GGA-PBEsol run on hexagonal RhCu3 (P63/mmc, hexagonal) finished: volume = 12.0 Å³/atom
HSE06+D3 run on rhombohedral Sn2Te3 (R-3m, rhombohedral) finished: volume = 29.4 Å³/atom
r2SCAN+D3(BJ) run on triclinic C9H9NO2 (P-1, triclinic), (001) plane strained biaxially by +2.4% finished: volume = 9.0 Å³/atom; vs expt.: unstrained C9H9NO2 (P-1): volume 9.22 Å³/atom (150 K, diffraction)
r²SCAN run on tetragonal GaMoNbTi (P4mm, tetragonal) finished: volume = 16.1 Å³/atom
r2SCAN+rVV10 run on monoclinic PbBF4Br (C2/m, monoclinic) finished: volume = 18.2 Å³/atom
r2SCAN+rVV10 run on monoclinic In5TlSe8 (C2/m, monoclinic) finished: volume = 26.9 Å³/atom
r²SCAN run on rhombohedral In3Na3GeO8 (R-3m, rhombohedral) finished: volume = 12.6 Å³/atom
PET-OMat-S (machine-learned potential) run on rhombohedral Al2GaGe (R3m, rhombohedral) finished: volume = 19.5 Å³/atom
HSE run on Zn2GeS4 (I-42m) finished: volume = 21.7 Å³/atom
B3LYP run on cubic InMnNi2 (Fm-3m, cubic) finished: volume = 14.5 Å³/atom; vs expt.: volume 14.01 Å³/atom (diffraction)
vdW-DF-cx run on cubic WNb3O8 (Pm-3m, cubic), +2.4% [111] uniaxial strain finished: volume = 10.3 Å³/atom
r²SCAN run on trigonal Ga2Tl2Sb2O7 (P-3m1, trigonal) finished: volume = 18.8 Å³/atom
r²SCAN run on monoclinic NbRhO4 (C2/m, monoclinic) finished: volume = 13.0 Å³/atom
r²SCAN run on cubic Pb3SnPt12 (Im-3m, cubic) finished: volume = 17.0 Å³/atom
r2SCAN+U run on monoclinic Li2VPO4F2 (P21/c, monoclinic) finished: volume = 11.0 Å³/atom
PET-MAD-S 1.6 (machine-learned potential) run on monoclinic LuLa3N2Se2F2 (Cm, monoclinic) finished: volume = 21.3 Å³/atom
r²SCAN run on monoclinic FeEr2Si2 (C2/m, monoclinic) finished: volume = 18.7 Å³/atom; vs expt.: volume 18.53 Å³/atom (diffraction)
r²SCAN run on Pd2ZrGa (P63/mmc) finished: volume = 17.1 Å³/atom
N12 run on ScAlWO6 (P-31c) finished: volume = 10.2 Å³/atom
r²SCAN run on Ti5TaSb2 (P-4m2) finished: volume = 17.9 Å³/atom
HSE12s run on tetragonal Rh2Cr (I4/mmm, tetragonal) finished: volume = 12.7 Å³/atom
r2SCAN+U run on monoclinic VRuAlO5 (P2/c, monoclinic) finished: volume = 9.5 Å³/atom
r²SCAN run on trigonal Rb3EuP2O8 (P-3m1, trigonal) finished: volume = 16.6 Å³/atom
r²SCAN run on hexagonal Ba3RhC3N3 (P63/m, hexagonal) finished: volume = 21.6 Å³/atom
GGA-PBEsol run on LaZnSi (I41md) finished: volume = 21.7 Å³/atom
GGA-PBEsol run on rhombohedral Rh3ReCa2 (R-3m, rhombohedral) finished: volume = 17.6 Å³/atom
r2SCAN+rVV10 run on monoclinic KNbCl6 (potassium hexachloroniobate(V)) (C2/c, monoclinic) finished: volume = 25.9 Å³/atom
r2SCAN+U run on Ca4FeAl5Si6O24(OH)2 (Pm) finished: volume = 10.4 Å³/atom
r²SCAN run on (Mo0.75Ta0.25)2B (I4/mcm, tetragonal), random substitutional alloy (remark: The cell didn't keep the structure that is given, since the atoms of one kind of site moved 0.20 Å together, so its values are those of a distorted form) finished: volume = 12.5 Å³/atom
r²SCAN run on Rb2K2Ge9 (I4mm) finished: volume = 31.9 Å³/atom
HSE run on rhombohedral Zn2Mo (R-3m, rhombohedral) finished: volume = 15.0 Å³/atom
r²SCAN run on tetragonal Fe3TaHf2 (P4/mmm, tetragonal) finished: volume = 15.1 Å³/atom